DFT results

ZnBiBaF₇ (P2₁/c) was studied in r2SCAN shifted to the HSE06 gap, where its refractive index n (λ → ∞) equals 1.64, its electronic dielectric constant equals 2.69, its optical constant n at 589 nm equals 1.66, its double refraction at long wavelengths equals 0.025, its optical birefringence at 589 nm equals 0.025 and its constringence equals 53.

Within r2SCAN+rVV10, La6P3OS2 (C2/m) is found to have a 44 component of the elastic stiffness tensor in Voigt notation of 73.4 GPa, a 55 component of the elastic stiffness tensor in Voigt notation of 39.8 GPa, a 66 component of the elastic stiffness tensor in Voigt notation of 37.5 GPa, a 15 component of the elastic stiffness tensor in Voigt notation of 19.7 GPa, a 25 component of the elastic stiffness tensor in Voigt notation of -7.9 GPa and a 35 component of the elastic stiffness tensor in Voigt notation of -6.0 GPa.

Within r2SCAN + spin-orbit coupling, n-type conduction in TiZrBa₂N₄ (P4mm) (remark: The undoped crystal's own electrons and holes change the coefficient by 10 μV/K or more up to 10¹⁸ per cm³ at 900 K, and the second set's often at heavier doping and lower temperature too. Those values hang on the gap, and on giving electrons and holes the same relaxation time. r2SCAN usually makes a gap too narrow. HSE06 gives these bands a gap of 1.86 eV) is found to have a S at carrier concentration 1e+18 cm⁻³ and T = 600 K of -524 μV K⁻¹, a S at carrier concentration 1e+19 cm⁻³ and T = 600 K of -326 μV K⁻¹ and a S at carrier concentration 1e+20 cm⁻³ and T = 600 K of -132 μV K⁻¹.

CuAl2O4 (I41/amd) was studied in r2SCAN meta-GGA, where its Cu root mean square displacement (1D RMSD) at 298 K equals 0.099 Å, its Al root mean square displacement (1D RMSD) at 298 K equals 0.062 Å and its O root mean square displacement (1D RMSD) at 298 K equals 0.064 Å.

Within r2SCAN+U, a random substitutional alloy of CaVₓSn₁₋ₓO₃ (x = 0.75) (Pnma) is found to have a mean nearest-neighbor V–O bond distance of 1.94 Å and a mean nearest-neighbor Sn–O bond distance of 2.04 Å.

AgRhSr₂ (Amm2) was studied in r2SCAN meta-GGA, where its compression modulus equals 38 GPa.

TcZnHg₇Mg₇Se₈S₈ (Pm) was studied in r2SCAN+rVV10, where its largest local moment equals 3.12 Bohr magnetons and its magnetization equals 0.07 T.

Within vdW-DF3-opt1, MgPdSr (P6̄m2) (remark: doubtful: it includes the strain energy of another functional's geometry) is found to have an enthalpy of formation of -0.46 eV atom⁻¹.

Within r2SCAN meta-GGA, Al₂B₅ (Cmcm) is found to have an enthalpy of formation of -0.04 eV atom⁻¹.

CsV(C₂O₄)₂·6H₂O (C2/m) was studied in r2SCAN+U+rVV10, where its splitting between the top valence band and the next same-spin band equals 0.09 eV and its splitting between the highest spin-up and highest spin-down valence states equals 1.03 eV.

AgPd₆Ba₂B (R3̄m) was studied in r2SCAN meta-GGA, where its enthalpy of formation equals -0.47 eV atom⁻¹.

Within r2SCAN meta-GGA, Dy2B4O9 (P-1) is found to have an effective hole mass at 12 degrees from the direction perpendicular to the a–c plane of 3.3 m₀, a hole mass 6° off the a-axis of 11 m₀ and a hole effective mass mh* at 5° from the (001) normal of 16 m₀.

Ir₄YMg (F4̄3m) was studied in HSE12s, where its lowest zone-center optical phonon frequency (negative if imaginary) equals -42.06 cm⁻¹.

Within r2SCAN with HSE06 band edges, a V_{N} center in GaCa₆N₅ (P6₃/mcm) (crystallographic site 4d, x/a = 1/3, y/b = 2/3, z/c = 0) (remark: further charges may be stable) is found to have an E_ZPL (hole capture, initial charge +1) of 1.22 eV, a reorganisation energy λ for hole capture by a centre of charge +1 of 0.32 eV, a mean phonon energy of the q → q + 1 hole-capture transition with q = +1 of 48 meV, a lower bound on the Huang–Rhys factor S for hole capture in charge state +1 of 6.6, a classical nonradiative hole-trapping barrier (defect charge +1 before capture) of 0.65 eV and an emission peak energy for radiative hole capture in charge state +1 of 0.91 eV.

TiAg₂SrF₈ (P2/m) was studied in r2SCAN meta-GGA, where its closest Ti–F contact distance equals 1.86 Å, its closest Ag–F contact distance equals 2.36 Å and its closest Sr–F contact distance equals 2.43 Å.

Within HSE06 hybrid DFT, Al₄RuOs (Pmc2₁) (1/1 SL) is found to have an atomic volume of 13.8 A^3/atom.

Cr2O4F (C2/c) was studied in r2SCAN meta-GGA, where its net magnetization equals 0.00 μB per atom.

Within r2SCAN meta-GGA, AgIn3P2Se2 (P-4m2) is found to have a thermal-expansion term (dE_g/dT)_TE at 300 K of -0.06 meV/K, a band gap shift due to zero-point lattice expansion of -13 meV and a lattice-expansion term of the band-gap renormalisation at 300 K of -22 meV.

Within r2SCAN+rVV10, stannite-type CdCu₂GeTe₄ is found to have a mean net atomic charge of Cu from Bader analysis of 0.21 e, a mean net atomic charge of Cd from Bader analysis of 0.57 e, a mean net atomic charge of Ge from Bader analysis of 0.42 e and a mean net atomic charge of Te from Bader analysis of -0.35 e.

MgCaSe₂ (Cmcm) was studied in r2SCAN+rVV10, where its hole effective mass along the c axis equals 0.39 m₀, its a-axis hole effective mass equals 0.70 m₀ and its mh* (∥ b) equals 1.2 m₀.

Within r2SCAN+rVV10, Zr₂PuNa₂Te₆ (C2/m) is found to have a density of states at the Fermi energy of 0.43 per eV per atom.

AlAgPtRh (F4̄3m) (external pressure of 15 GPa) was studied in DFT-LDA, where its atomic volume equals 13.7 A^3/atom.

Within r2SCAN+rVV10, magnesium chromate (MgCrO₄) (Cmcm) is found to have an atomic volume of 11.8 A^3/atom. As measured, MgCrO4 (Cmcm) has a volume of 11.78 Å³/atom (diffraction).

the amorphous hafnium oxide–Cd₃Bi interface was studied in r2SCAN with HSE06 band edges (remark: a learned potential made the glass; doubtful), where its Schottky barrier height for holes equals 3.923 eV.